Simulation summary

## Ca₂Ni₂₁B₆ in Fm3̄m
r2SCAN meta-GGA results
volume per atom: 10.2 Å³/atom

## In₃Te₂Se in I4/mmm
r2SCAN+rVV10 results
volume per atom: 28.1 Å³/atom

## Ca4NS in P2/m
r2SCAN+rVV10 results
volume per atom: 26.8 Å³/atom

## anatase-type TaNO, ε_biax = -3% in the (001) plane
r2SCAN meta-GGA results
volume per atom: 12.9 Å³/atom
measured: unstrained TaNO (P21/c): volume = 10.76 Å³/atom (diffraction)

## TlCd₃Cl₇ in C2/m
r2SCAN+rVV10 results
volume per atom: 24.4 Å³/atom

## ZrTi2Si2 in P4/mbm, -2% uniaxial strain along [001]
r2SCAN meta-GGA results
volume per atom: 16.1 Å³/atom

## CuMgInTe₃ in Cm
HSE06 hybrid DFT results
volume per atom: 31.6 Å³/atom

## RhPdBi₄ in P4/mmm
PET-MAD-S 1.6 (machine-learned potential) results
volume per atom: 26.1 Å³/atom